Calculated properties

At the PET-MAD-S 1.6 (machine-learned potential) level, Pt₂AsN₃ (space group P2₁, monoclinic) shows a cell volume per atom of 12.7 Å³/atom.
According to DFT (r2SCAN), Sn₃SiO₄(PO₄)₂ (space group P2₁2₁2₁, orthorhombic) has a shear modulus of 48 GPa and an E of 117 GPa.
According to r2SCAN, from the optical spectrum, Mo₃Co₂N (molybdenum cobalt nitride) (space group P4₁32, cubic) has a plasma frequency of the conduction electrons of 1.71 eV.
At the AM05 level, NaCl-type HgTe shows a density of states within about 0.4 eV of the Fermi energy of 0.498 states/eV per atom.
In experiments on TiO2 (I41/amd), the exciton binding is 0.18 eV (for the direct exciton, relative to the direct gap, at 20 K, by photoemission and ellipsometry, on an n-doped single crystal). In experiments on unstrained TiO2 (anatase, I41/amd), the refractive index is 2.54 (at 589 nm, mean of principal indices). According to HSE06+BSE, anatase (TiO₂) (+2.25% shear deformation between [001] and [100]) has a lowest direct exciton binding energy of 0.333 eV, an E_opt (first bright exciton) of 3.681 eV and a real part of the complex refractive index at 589 nm with excitonic effects of 2.544.
According to r2SCAN+U, h-LiMnBO₃ has an average phonon frequency of the Li atoms of 432 cm-1, an average phonon frequency of the Mn atoms of 192 cm-1, an average phonon frequency of the B atoms of 895 cm-1 and an average phonon frequency of the O atoms of 483 cm-1.
At the DFT (r2SCAN) level, TbMnB₄ (terbium manganese boride) (space group Pbam, orthorhombic) (remark: 4f moments left out) shows a volume scaling exponent of the magnetic moment of 2.45 and a bulk modulus under hydrostatic loading of 186 GPa.
According to MS-PBEl, intermetallic SrAg₅ (space group F4̄3m, cubic) has a calculated energy gap of 0.00 eV.
According to hybrid DFT (HSE06), BeAl₂SnO₆ (beryllium aluminum tin oxide) (space group Pnma, orthorhombic) has an E_f of -2.66 eV/atom.
At the BLYP level, B₄AlPSb₄ (space group R3m, rhombohedral) (remark: doubtful: it includes the strain energy of another functional's geometry) shows an E_f of 0.35 eV/atom.
At the hybrid DFT (HSE06) level, SbAsSe₃ (space group P2₁/m, monoclinic) shows a calculated energy gap of 0.57 eV.
According to r2SCAN+rVV10, C₄H₈N₂O₄ (space group Pbca, orthorhombic) has an E_f of -0.59 eV/atom.